DFT results

Crystal	Space group	Case	experimental value	Theory	Calculated electronic band gap [eV]
diantimony tritelluride	Pnma	-	Sb2Te3 (phase not stated): band gap 0.3 eV (thermal gap, slowly crystallized samples; zero gap also reported)	HSEsol	0.65
CsCaZrF7	Cmcm	-	-	HSE06 hybrid DFT	8.41
Mg5Si2Te	P4/nmm	-	-	HSE06 hybrid DFT	0.93
delta-TiH2	Fm-3m	at 1.5 GPa	TiH2 (Fm-3m) at ambient pressure: band gap 0 eV (metallic, no gap)	r2SCAN meta-GGA	0.00